First-principles data

Task: estimate the DFT-r2SCAN result for Li2PdSb [F-43m, cubic].
Answer: theoretical band gap 0.0 eV

Task: estimate the DFT-HSE06 result for KAuI4 [I4/mcm].
Answer: V/N 44 Å³ per atom
In experiments on KAuI4 (P21/c), the volume is 38.89 Å³/atom (diffraction).

Task: estimate the PET-OMat-S (machine-learned potential) result for Li3As (lithium arsenide) [P6_3/mmc, hexagonal] (+3% [0001] uniaxial strain).
Answer: lattice thermal conductivity at 300 K, averaged over x, y and z 2.511 W m⁻¹ K⁻¹, phonon thermal conductivity perpendicular to the c-axis at 300 K 2.619 W m⁻¹ K⁻¹, κ_L,c(300 K) 2.295 W m⁻¹ K⁻¹ and Tr(κ_L)/3 at 300 K with zero isotopic mass variance 2.518 W m⁻¹ K⁻¹

Task: estimate the DFT-r2SCAN result for Li2PmZn4 [I4/mmm, tetragonal].
Answer: ρ 5.82 g cm⁻³, energy relative to competing phases -3 meV atom⁻¹ and DOS at E_F 0.42 per eV per atom

Q: What does DFT-r2SCAN give for SrAgBi2O6 [Cmmm, orthorhombic]?
A: The net magnetization is 0.0 μB per atom.

Q: What does optB86b-vdW give for ZnTe (zinc telluride) (-3.6% (001) biaxial strain, out-of-plane dimension fixed)?
A: The harmonic average of the effective mass of holes over crystal directions is 0.193 mₑ, the strain energy per atom is 26.46 meV atom⁻¹ and the average in-plane normal stress (+ tensile, − compressive) is -4.439 GPa.
Experiment gives unstrained ZnTe (zincblende, F-43m) a hole mass of 0.6 m_e.

Q: What does PET-OMAD-S (machine-learned potential) give for TiIr3 [I4/mmm, tetragonal] (remark: without LO-TO splitting)?
A: The maximum zone-center phonon frequency (no LO-TO splitting) is 242 cm⁻¹.

Q: What does DFT-r2SCAN give for Ba2MgMoO6 [Fm-3m, cubic]?
A: The ρ is 6.14 g cm⁻³ and the energy of cohesion is 5.74 eV atom⁻¹.

Q: What does DFT-PBEsol give for GaSb (gallium antimonide) (at 2 GPa) (remark: doubtful: the gap is so narrow that the bands may be inverted)?
A: The harmonic average of the effective mass of holes over crystal directions is 0.042 mₑ.
In the lab, GaSb (F-43m) at ambient pressure shows a hole mass of 0.06 m_e (smallest effective mass).

Q: What does PET-OMAD-S (machine-learned potential) give for YScN2 [P3m1]?
A: The formation energy per atom is -1.8 eV atom⁻¹.

Task: estimate the DFT-r2SCAN result for Er(OH)3 (erbium hydroxide) [P6_3/m, hexagonal] (remark: 4f moments left out).
Answer: net magnetization 0.0 μB per atom

Q: What does DFT-r2SCAN give for LaTa3 [Fm-3m]?
A: The formation energy per atom is 0.6 eV atom⁻¹.